Simulation summary

At the PET-OMAD-S (machine-learned potential) level, NiAs-type NiS shows an entropy at 298.15 K of 64.80 J/(mol K). In the lab, NiS (α) shows a standard entropy of 53 J/(mol K).

According to r²SCAN, Ba3CuAu3 [Imm2] has an energy above hull of 48 meV/atom, a cohesive energy of 3.52 eV/atom, a states at Fermi level of 0.65 per eV per atom, an unenhanced Sommerfeld coefficient of 10.78 mJ/(mol K²), a density of 8.17 g/cm³ and a formation energy with spin-orbit coupling of -0.624 eV/atom.

At the r²SCAN, harmonic, at constant volume level, beta-Al2TiO5 [Cmcm] shows a harmonic heat capacity at 298 K by r2SCAN of 134.4 J/(mol K). When Al2TiO5 (Cmcm) is measured, the heat capacity is 130 J/(mol K) (ceramic, 298 K).

According to r²SCAN, CrSi2-type NbGe2 has a vibrational entropy (50 K) of 5.1 J/(mol K), a vibrational entropy (100 K) of 25.8 J/(mol K), a vibrational entropy (200 K) of 64.5 J/(mol K), a vibrational entropy (298 K) of 91.8 J/(mol K), a vibrational entropy (600 K) of 142.2 J/(mol K) and a vibrational entropy (1000 K) of 180.0 J/(mol K).

At the r²SCAN level, TiNbGe [P-62m] shows an energy above hull of 0.0 meV/atom, a cohesive energy of 5.62 eV/atom, a states at Fermi level of 0.55 per eV per atom, an unenhanced Sommerfeld coefficient of 3.90 mJ/(mol K²) and a density of 7.18 g/cm³.

At the r²SCAN+rVV10 level, amorphous Ge50Sb5Se27Te18 (remark: a learned potential made the glass) shows a vibrational entropy at 300 K of 5.03 k_B per atom and a zero-point energy of 24.6 meV/atom.

At the r²SCAN level, Ca2Ni4AlP3 [P-4m2] shows an energy above hull of 72 meV/atom, a cohesive energy of 4.49 eV/atom, a states at Fermi level of 0.56 per eV per atom, an unenhanced Sommerfeld coefficient of 13.2 mJ/(mol K²) and a density of 4.99 g/cm³.

At the r²SCAN level, Y2Pd5Ga [I4mm] shows an energy above hull of 98 meV/atom, a cohesive energy of 4.77 eV/atom, a states at Fermi level of 0.29 per eV per atom, an unenhanced Sommerfeld coefficient of 5.36 mJ/(mol K²) and a density of 9.05 g/cm³.

According to r²SCAN+U, Sr3Fe2(SeO3)6 [R-3c] has a vibrational entropy (50 K) of 58 J/(mol K), a vibrational entropy (100 K) of 191 J/(mol K), a vibrational entropy (200 K) of 450 J/(mol K), a vibrational entropy (298 K) of 652 J/(mol K), a vibrational entropy (600 K) of 1085 J/(mol K) and a vibrational entropy (1000 K) of 1438 J/(mol K).

At the r²SCAN level, CaN [C2/m] shows an isochoric heat capacity (50 K) of 5.0 J/(mol K), an isochoric heat capacity (100 K) of 18.4 J/(mol K), an isochoric heat capacity (200 K) of 35.0 J/(mol K), an isochoric heat capacity (298 K) of 41.2 J/(mol K), an isochoric heat capacity (600 K) of 46.8 J/(mol K) and an isochoric heat capacity (1000 K) of 48.6 J/(mol K).

At the r²SCAN level, Y3Mg2Ir3Zn [Amm2] shows an energy above hull of 10 meV/atom, a cohesive energy of 5.01 eV/atom, a states at Fermi level of 0.44 per eV per atom, an unenhanced Sommerfeld coefficient of 9.45 mJ/(mol K²), a density of 8.88 g/cm³ and a formation energy with spin-orbit coupling of -0.691 eV/atom.

At the r²SCAN level, TlRhIO6 [P312] shows an energy above hull of 82 meV/atom, a cohesive energy of 3.44 eV/atom, a states at Fermi level of 0.48 per eV per atom, an unenhanced Sommerfeld coefficient of 10.17 mJ/(mol K²), a density of 7.02 g/cm³ and a formation energy with spin-orbit coupling of -0.547 eV/atom.

According to PET-MAD, harmonic, at constant volume, on a structure that the potential relaxed and DFT didn't, YCuAlP [P-4m2] has a harmonic heat capacity at 298 K by a learned potential of 91.2 J/(mol K).

At the PBEsol+DMFT level, the (0001) surface of Ta4Mo [R-3m] (9.4 Å film) shows an electronic heat capacity coefficient γ of 15.490 mJ/(mol K²).

According to r²SCAN, ordered W0.5Mo0.5O2 [P-1] has an energy above hull of 0.0 meV/atom, a cohesive energy of 6.28 eV/atom, a states at Fermi level of 0.18 per eV per atom, an unenhanced Sommerfeld coefficient of 1.26 mJ/(mol K²), a density of 8.59 g/cm³ and a formation energy with spin-orbit coupling of -2.109 eV/atom.

According to r²SCAN+U, Ca2Mn3O8 [C2/m] has a volume at 300 K of 11.66 Å³/atom, a density at 300 K of 4.08 g/cm³, a static bulk modulus of 143 GPa, a bulk modulus at 0 K of 138 GPa, a bulk modulus at 300 K of 137 GPa and a heat capacity at constant pressure at 300 K of 239 J/(mol K). When it is measured, the volume is 11.53 Å³/atom (diffraction) and the bulk modulus is 136.8 GPa (monoclinic layered, 290 K, high-pressure neutron powder diffraction).

At the PBEsol+DMFT level, FeWP2 [P6_3/mmc] shows an electronic heat capacity coefficient γ of 7.908 mJ/(mol K²).

At the r²SCAN level, Ca2NiGe3 [Pmm2] shows an energy above hull of 43 meV/atom, a cohesive energy of 4.00 eV/atom, a states at Fermi level of 0.38 per eV per atom, an unenhanced Sommerfeld coefficient of 5.34 mJ/(mol K²) and a density of 4.65 g/cm³.

According to r²SCAN+U, TlCrP2O7 [P2_1/c] has an isochoric heat capacity (50 K) of 38 J/(mol K), an isochoric heat capacity (100 K) of 79 J/(mol K), an isochoric heat capacity (200 K) of 142 J/(mol K), an isochoric heat capacity (298 K) of 180 J/(mol K), an isochoric heat capacity (600 K) of 236 J/(mol K) and an isochoric heat capacity (1000 K) of 258 J/(mol K).

According to r²SCAN+rVV10, harmonic, ordered CsTe0.75Se0.25 [P2/m] has a ratio of the lowest phonon gap's upper edge to its lower (1 if there is no gap) by r2SCAN of 1.61, a zero-point energy by r2SCAN of 13.4 meV per atom and a vibrational entropy at 298 K by r2SCAN of 109.4 J/(mol K).

At the r²SCAN+U level, Ba2CoIr3O12 [C2/m] shows an energy above hull of 70 meV/atom, a states at Fermi level of 0.45 per eV per atom, an unenhanced Sommerfeld coefficient of 18.9 mJ/(mol K²), a density of 7.60 g/cm³ and a formation energy with spin-orbit coupling of -1.466 eV/atom.

According to PET-OMAD-S (machine-learned potential), GeAs2 [Pa-3] has a lowest optical phonon at the zone centre (negative if imaginary) of 74.60 cm⁻¹, a mean linear thermal expansion coefficient at 300 K of 16.59 10⁻⁶/K, a mean Grüneisen parameter at 300 K of 1.661, a heat capacity at constant pressure at 300 K of 73.17 J/(mol K) and an entropy at 298.15 K of 108.48 J/(mol K).

According to r²SCAN, Mg14CuSn [P-6m2] has an energy above hull of 69 meV/atom, a cohesive energy of 1.94 eV/atom, a states at Fermi level of 0.38 per eV per atom, an unenhanced Sommerfeld coefficient of 14.2 mJ/(mol K²), a density of 2.52 g/cm³ and a formation energy with spin-orbit coupling of 0.002 eV/atom.

According to r²SCAN, Mg3As2 [Ia-3] has a vibrational entropy (50 K) of 12.5 J/(mol K), a vibrational entropy (100 K) of 44.5 J/(mol K), a vibrational entropy (200 K) of 105.5 J/(mol K), a vibrational entropy (298 K) of 149.5 J/(mol K), a vibrational entropy (600 K) of 232.5 J/(mol K) and a vibrational entropy (1000 K) of 295.5 J/(mol K).

According to r²SCAN+rVV10, LaScTe3 [Pnma] has an isochoric heat capacity (50 K) of 61.0 J/(mol K), an isochoric heat capacity (100 K) of 98.0 J/(mol K), an isochoric heat capacity (200 K) of 116.5 J/(mol K), an isochoric heat capacity (298 K) of 121.0 J/(mol K), an isochoric heat capacity (600 K) of 124.0 J/(mol K) and an isochoric heat capacity (1000 K) of 124.5 J/(mol K).

According to PBEsol+DMFT, Y2Co5P2 [P4/mmm] has an electronic heat capacity coefficient γ of 24.750 mJ/(mol K²).

According to r²SCAN, Sc3Rh2IrSn3 [P-62m] has an energy above hull of 32 meV/atom, a cohesive energy of 5.30 eV/atom, a states at Fermi level of 0.60 per eV per atom, an unenhanced Sommerfeld coefficient of 12.78 mJ/(mol K²), a density of 8.68 g/cm³ and a formation energy with spin-orbit coupling of -0.864 eV/atom.

According to r²SCAN, TaNb4W4 [I4/mmm] has an energy above hull of 9 meV/atom, a cohesive energy of 7.34 eV/atom, a states at Fermi level of 0.71 per eV per atom, an unenhanced Sommerfeld coefficient of 15.03 mJ/(mol K²), a density of 14.03 g/cm³ and a formation energy with spin-orbit coupling of -0.048 eV/atom.

According to r²SCAN, Ta5NbW4 [P4/mmm] has an energy above hull of 12 meV/atom, a cohesive energy of 7.88 eV/atom, a states at Fermi level of 0.88 per eV per atom, an unenhanced Sommerfeld coefficient of 20.6 mJ/(mol K²), a density of 16.89 g/cm³ and a formation energy with spin-orbit coupling of -0.073 eV/atom.

At the r²SCAN, harmonic, at constant volume level, SrO3 [Aea2] shows a harmonic heat capacity at 298 K by r2SCAN of 78.4 J/(mol K).

According to r²SCAN+rVV10, non-crystalline Al2O3–SiO2–TiO2 (57.5 mol% Al2O3, 25.2 mol% SiO2, 17.3 mol% TiO2) (remark: a learned potential made the glass) has a vibrational entropy at 300 K of 1.66 k_B per atom and a zero-point energy of 91.7 meV/atom.

At the r²SCAN level, ScCo2Ge4 [Pnma] shows an energy above hull of 33 meV/atom, a cohesive energy of 4.44 eV/atom, a states at Fermi level of 0.27 per eV per atom, an unenhanced Sommerfeld coefficient of 4.48 mJ/(mol K²) and a density of 7.35 g/cm³.